Calculated properties

PBEsol gives AgIrS2 (P-3m1) (with the lattice vectors of NaIrS2) a stiffness matrix element C11 of 157.3 GPa, a stiffness matrix element C12 of 67.03 GPa, a stiffness matrix element C13 of 67.43 GPa, a stiffness matrix element C33 of 78.04 GPa and a stiffness matrix element C44 of -10.66 GPa. Measurements on unstrained Tl2SnCl6 (Fm-3m) find a volume of 27.53 Å³/atom (diffraction). PET-OMat-S (machine-learned potential) predicts that thallium hexachlorostannate (Fm-3m) (under biaxial strain of -0.75% in the (001) plane) has a volume of 29.9 Å³/atom. r²SCAN with HSE06 band edges gives arsenic-site oxygen in ZnGa2SiAs4 (I-42m) (remark: further charges may be stable) a (+1/-1) charge transition level above the VBM of 0.79 eV and a (+1/-1) charge transition level below the CBM of 0.89 eV. HSE06 predicts that C2H5Li2NO6S (Pna2_1) has a calculated band-gap energy of 7.32 eV. r2SCAN predicts that BaPd3Ag9 (C2/m) has a L* (CIELAB colour) of 79, a redness (a*) of 3, a b* value of 6 and a chroma C* of 7. r²SCAN+rVV10 gives SrCaAu2As2 (P-62m) a D_calc of 8.52 g/cm3, a ΔE vs. competing phases of 111 meV per atom, a cohesive energy of the solid of 3.89 eV per atom and a density of states at the Fermi energy of 0.02 per eV per atom. r²SCAN+rVV10 gives CrSe3 (P2_1/c) an in-plane effective electron mass m*e,∥ of 0.54 m_0, an electron effective mass for density of states calculations of 2.2 m_0, an effective density of states in the conduction band at 300 K of 8.4e+19 cm^-3, an energy difference from the first conduction band to the next with the same spin of 0.07 eV, an effective hole mass of 1.5 m_0 and an effective mass of holes within the layers of 1.2 m_0. MACE-MPA-0 (machine-learned potential) gives Sn4Pb2STe5 (P3m1) (under uniaxial strain of -1.5% in the [11-20] direction) an elastic strain energy of 0.710 meV per atom and a uniaxial normal stress (compression negative) of -0.558 GPa. r²SCAN with HSE06 band edges predicts that a copper vacancy in cuprous aluminum chloride (P-42c) (remark: further charges may be stable) has a zero-phonon line for electron capture in charge state 0 of 3.21 eV, a dFC (electron capture, initial charge state 0) of 0.49 eV, a mean phonon energy Eph for capture of an electron by the 0 charge state of 42 meV, a lower bound on the Huang–Rhys factor S for electron capture in charge state 0 of 11.5, a configuration-coordinate crossing-point barrier for electron capture by the 0 charge state of 3.81 eV and a vertical emission energy for radiative electron capture by the 0 state of 2.73 eV. r²SCAN+U predicts that Bi2NiPtO8 (P2/m) has an E_form of -0.96 eV per atom. HSE06 predicts that SrCa4Cu2N4 (P4/ncc) has a calculated minimum direct band gap of 1.23 eV and a calculated Eg (with SOC) of 1.18 eV. r²SCAN+DMFT at 600 K, paramagnetic gives Nb2VN3 (P6_3/mmc) (double counting: following, bands: r2scan, kelvin: 600) a charge gap of the paramagnetic DMFT solution of 0.0 eV and a largest instantaneous local magnetic moment along one axis from DMFT of 1.85 μ_B. HSE06 + spin-orbit coupling gives p-type transport in CsAuS (Cmcm) an absolute Seebeck coefficient S(T = 300 K) at doping level N = 1e+18 cm⁻³ of 528 μV K⁻¹, an absolute Seebeck coefficient S(T = 300 K) at doping level N = 1e+19 cm⁻³ of 332 μV K⁻¹, an absolute Seebeck coefficient S(T = 300 K) at doping level N = 1e+20 cm⁻³ of 154 μV K⁻¹ and an absolute Seebeck coefficient S(T = 300 K) at doping level N = 1e+21 cm⁻³ of 56 μV K⁻¹. r2SCAN gives Y2RuO6 (P2/c) a D_calc of 5.62 g/cm3, a ΔE vs. competing phases of 33 meV per atom and a cohesive energy of the solid of 6.11 eV per atom. PBEsol predicts that Sr3CaTi4O12 (Pm) has a G-modulus of 83 GPa and a Young's modulus (Y) of 212 GPa. mBEEF gives a neutral Si vacancy (site 4 of 7) in Sn5Si7 (Pmm2) (24-atom cell) a M_tot per cell of 0.077 μ_B and a max. atomic spin moment ms of 0.015 μ_B.